At the r2SCAN+SOC level, conduction-band electrons in monoclinic NbO2 (niobium dioxide) in No. 13 (remark: The undoped crystal's own electrons and holes change the coefficient by 10 μV/K or more up to 10²¹ per cm³ at 300 K, up to 10²¹ at 600 K and up to 10²¹ at 900 K, and the second set's often at heavier doping and lower temperature too. Those values, of which some even have their sign reversed, hang on the overlap, and on giving electrons and holes the same relaxation time. r2SCAN can close a real gap) shows a Seebeck coefficient at 900 K (doping 1e+18 per cm³) of -5 μV/K, a Seebeck coefficient at 900 K (doping 1e+19 per cm³) of -6 μV/K, a Seebeck coefficient at 900 K (doping 1e+20 per cm³) of -7 μV/K and a Seebeck coefficient at 900 K (doping 1e+21 per cm³) of -22 μV/K.
At the r2SCAN level, rhombohedral intermetallic Sc2RuZn3 in No. 166 shows a formation energy of -0.46 eV per atom.
At the r2SCAN level, Mn4GaAl5 in C2/m shows a net magnetic moment of 1.15 μB per atom.
According to r2SCAN, trigonal beryllium zirconium telluride BeZrTe in No. 164 has a formation energy of -0.52 eV per atom.
At the r2SCAN level, Sc4NBrCl4 in C2/m shows a formation energy of -2.05 eV per atom.
According to DD-RSH-CAM, the P_S defect in hexagonal Rb2S2 (rubidium disulfide) in No. 189 (Wyckoff site 4h, x = 1/3, y = 2/3, z = 0.18) has a transition level above valence band (+1/0) of 1.16 eV, a transition level below conduction band (+1/0) of 3.14 eV, a transition level above valence band (0/-1) of 2.88 eV and a transition level below conduction band (0/-1) of 1.42 eV.
According to r2SCAN, hexagonal intermetallic ErCuAl in No. 189 has an elastic constant (C11) of 145 GPa, an elastic constant (C12) of 56.3 GPa, an elastic constant (C13) of 78.1 GPa, an elastic constant (C33) of 123 GPa and an elastic constant (C44) of 71.8 GPa.
At the r2SCAN with HSE06 band edges level, the V_W defect in tetragonal Sr2MgWO6 (strontium magnesium tungstate) in No. 87 shows a transition level above valence band (-2/-5) of 2.72 eV, a transition level below conduction band (-2/-5) of 1.74 eV, a transition level above valence band (-5/-6) of 2.90 eV and a transition level below conduction band (-5/-6) of 1.56 eV.
At the r2SCAN level, rhombohedral Al2B2BaO7 in No. 155 shows an electron Frohlich coupling of 3.14, an electron polaron binding of 177 meV, an electron polaron mass of 1.1 m_e, a hole Frohlich coupling of 13.0 and a mean longitudinal polar phonon of 54 meV.
According to rVV10, a nanosheet of monoclinic calcium lead bromide Ca2PbBr6 in No. 12 (thickness 1 layer) has a formation energy of -1.88 eV per atom.
According to optB88-vdW, Hf substituting for Ta in TaWN2 in Cmc21 (1 in 8) has a density of states within about 0.4 eV of the Fermi level of 0.384 states/eV per atom.
In experiments on NOTa (C2/m), a = 12.931, b = 3.874, c = 6.698 Å (powder X-ray diffraction, on the paper's own axes). At the HSE06 level, gamma-NOTa ((100)-plane biaxial strain: +1.6%) shows a lattice constant a of 12.91 Å, a lattice constant b of 3.915 Å, a lattice constant c of 6.814 Å, a density of 8.589 g/cm³, a mean distance to the nearest neighbour of 1.949 Å and a shortest distance from O to its first shell of neighbours of 1.919 Å.
At the PBEsol level, tetragonal indium gallium antimonide InGaSb2 in No. 123 (remark: without LO-TO splitting) shows a highest zone-center phonon frequency of 149 cm⁻¹.
Experiment gives BiVO4 (C2/c) a thermal conductivity of 1.74 W/(m K) (polycrystal, 96% dense, 295 K, laser flash diffusivity with DSC heat capacity). At the PET-OMat-S (machine-learned potential) level, tetragonal zircon BiVO4 in I41/amd shows a mean lattice thermal conductivity at 300 K of 1.897 W/(m K), a lattice thermal conductivity across the c axis at 300 K of 1.475 W/(m K), a lattice thermal conductivity along the c axis at 300 K of 2.740 W/(m K) and a mean lattice thermal conductivity at 300 K with a single isotope of each element of 1.898 W/(m K).
At the r2SCAN level, monoclinic rubidium thallium fluoride Rb5TlF6 in No. 12 shows a field gradient Vzz (Tl) of -0.177 ×10²¹ V/m² and a field gradient's asymmetry (Tl) of 0.97.
At the r2SCAN+rVV10 level, Ba6PS2I3 in C2/m shows a states at Fermi level with spin-orbit coupling of 0.42 per eV per atom.
According to r2SCAN, Pt5Ga in Cmmm has a field gradient Vzz (Ga) of 1.48 ×10²¹ V/m², a field gradient's asymmetry (Ga) of 0.85, a quadrupole coupling size (Ga) of 6.12 MHz and a highest NQR line (Ga) of 3.41 MHz.
When Zn3(AsO4)2·8H2O (C2/m) is measured, the refractive index is 1.638 (koettigite, at 589 nm). At the r2SCAN+rVV10 shifted to the HSE06 gap level, Zn3(AsO4)2·8H2O in C2/m shows a refractive index at 589 nm (at 17° from a) of 1.65, a refractive index at 589 nm (along b) of 1.67 and a refractive index at 589 nm (at 32° from c) of 1.68.
According to r2SCAN, Tl2CdF8 in C2/m has a mean Bader charge (Tl) of 1.98 e, a mean Bader charge (Cd) of 1.57 e and a mean Bader charge (F) of -0.69 e.
According to GW (G0W0 from HSE06), monoclinic nickel zirconium sulfide NiZr2S4 in No. 8 has a quasiparticle weight at valence top of 0.72 and a quasiparticle weight at conduction bottom of 0.75.
At the HSE06 level, Si vacancy in BaSnSi3O9 in P-6c2 (remark: further charges may be stable) shows a transition level above valence band (+2/0) of 1.81 eV, a transition level below conduction band (+2/0) of 3.99 eV, a transition level above valence band (0/-1) of 2.30 eV, a transition level below conduction band (0/-1) of 3.50 eV, a transition level above valence band (-1/-2) of 3.19 eV and a transition level below conduction band (-1/-2) of 2.61 eV.
According to r2SCAN+U shifted to the HSE06 gap, monoclinic chromium niobium molybdenum oxide CrNbMoO6 in No. 15 has a refractive index at long wavelengths of 2.62, an electronic permittivity of 6.88, a refractive index at 589 nm of 2.71, a birefringence at long wavelengths of 0.179, a birefringence at 589 nm of 0.463 and an onset of direct absorption at 1 per μm of 1.44 eV.
According to Boltzmann equation in r2SCAN, orthorhombic perovskite calcium hafnate has a share of the lattice thermal conductivity that is tunnelling between modes at 300 K by the Boltzmann equation in r2SCAN of 10.08 %, a ratio of the best direction's lattice thermal conductivity to the worst's at 300 K by the Boltzmann equation in r2SCAN of 1.17, a lattice thermal conductivity in its worst direction at 300 K by the Boltzmann equation in r2SCAN of 4.48 W/(m K), a mean width of the phonons, as a share of their frequency, at 300 K by the Boltzmann equation in r2SCAN of 2.35 % and a mean lattice thermal conductivity in r2SCAN at 300 K of 4.9 W/(m K).
According to r2SCAN+rVV10, Ca3BiP in C2/m has a mean Bader basin volume (Ca) of 15.5 Å³, a mean Bader basin volume (Bi) of 56.9 Å³ and a mean Bader basin volume (P) of 40.0 Å³.